| crystal | symmetry | system | theory | volume [Å³/atom] | experimental value |
|---|---|---|---|---|---|
| BaCu3O4 | Cmmm | - | GGA-PBEsol | 14.7 | volume 14.97 Å³/atom (diffraction) |
| KU3O9 (potassium uranium oxide) | Cmmm, #65 | - | r2SCAN+U | 18.1 | - |
| Sr-Cu-Au compound Sr2CuAu2 | Immm, #71 | - | r²SCAN | 25.4 | - |
| orthorhombic chromium vanadate | - | - | HSE | 11.5 | volume 11.38 Å³/atom (diffraction) |
| Cu3AgZn2Si2Te8 | C2, #5 | (010)-plane biaxial strain: +0.5% | PET-OMAD-S (machine-learned potential) | 27.0 | - |
| RbMnIBr2 | P21/m | - | r2SCAN+U+rVV10 | 35.5 | - |
| C4H7BrINTe2 | Cc | -1% uniaxial strain along [001] | PET-OMat-S (machine-learned potential) | 18.3 | - |
| La-Cu-Sn compound La3Cu2Sn2 | Immm, #71 | - | r²SCAN | 27.6 | - |
| SnGeSeTe | P21/m, #11 | - | rVV10 | 29.8 | - |
| Y4SnSbS2 | P2/m, #10 | (010)-plane biaxial strain: -2.4% | HSE | 24.6 | - |
| calcium stannate (CaSnO3) | R-3, #148 | (0001)-plane biaxial strain: -1% | GGA-PBEsol | 13.2 | unstrained CaSnO3 (R-3): volume 13.29 Å³/atom (diffraction) |
| titanium borate (TiBO3) | C2/c, #15 | - | r2SCAN+U | 9.5 | TiBO3 (R-3c): volume 9.42 Å³/atom (diffraction) |
| CoPtB2 (cobalt platinum boride) | Amm2, #38 | - | r²SCAN | 9.2 | - |
| Sc2SbP | R-3m, #166 | - | r²SCAN | 21.9 | - |
| MgZrN2 (magnesium zirconium nitride) | I41/amd, #141 | - | r2SCAN+rVV10 | 11.4 | - |
| MgZnO2 (magnesium zinc oxide) | Cmmm, #65 | (001)-plane biaxial strain: -0.5% | GGA-PBEsol | 12.3 | - |